crystal	space group	case	theory	volume [Å³ per atom]	experiment
WCo4Rh4	Cm, #8	-	PBEsol	12	-
Se	Pbam, #55	-	r2SCAN+rVV10	25	Se (P21/c): volume 29.81 Å³/atom (299 K, diffraction)
CaYPd5AsP	P4mm, #99	-	PBEsol	17	-
La3YSe6	P2_1/c, #14	-	r2SCAN+rVV10	30	-
RhPTe	P2_1/c, #14	-	r2SCAN	19	-
Ti2AlN MAX phase	-	-	HSE06	13	-
K2Tc(BO3)2	R-3m, #166	-	r2SCAN	12	-
BiRuF7	P2_1/c, #14	-	r2SCAN+rVV10	15	-
zinc blende CdSe	-	-	PET-OMAD-S (machine-learned potential)	28	CdSe (P63mc): volume 28.05 Å³/atom (diffraction)
SnSe	Fmm2	-	r2SCAN+rVV10	29	SnSe (Fm-3m): volume 27.27 Å³/atom (diffraction)
Ba5Ta4O15	R-3m, #166	-	HSE06	15	Ba5Ta4O15 (P-3m1): volume 14.23 Å³/atom (diffraction)
Gd6Cu2ZnAg3	I4mm, #107	-	SevenNet-l3i5 (machine-learned potential)	24	-
PdAu2Zn2	R-3m	at 3 GPa	PBEsol	15	-
BeZnSe2	I-42d, #122	-	r2SCAN+D4	20	-
Nb5AlSb2	I4/mcm	-	r2SCAN	18	-
Ba3CoN2F	P4/mmm, #123	-	r2SCAN	21	-
Ti5WRu6	Immm, #71	-	r2SCAN	14	-
ordered Sr0.5Ca3.5Co3FeO12	Amm2, #38	-	r2SCAN+U	11	-
GaAlP2	P-4m2	at 3 GPa	PET-MAD-S 1.6 (machine-learned potential)	20	-
SrHg4F10	I4/m, #87	-	r2SCAN	15	-
β-CoSO4	-	-	r2SCAN+U	11	volume 11.45 Å³/atom (diffraction)
LaPd6In	P4/mmm, #123	-	r2SCAN	17	-
Ru3Ga	Fm-3m, #225	-	HSE12s	14	-
Ba2CuZrS5	Cmc2_1, #36	-	r2SCAN+rVV10	24	-